Computed values

| Compound | Symmetry | Functional | Calculated E_gap [eV] | experiment |
|---|---|---|---|---|
| MgSc2S4 thiospinel | - | HSEsol | 2.5 | band gap 3.0 eV (powder, 300 K, optical) |
| GaNbO4 | P2/c | HSEsol | 4.8 | - |
| monoclinic Cu2Hg2S3 | #5 | HSE06 | 1.6 | - |
| tetragonal Cs3LiGa8 | #119 | r²SCAN | 0.0 | - |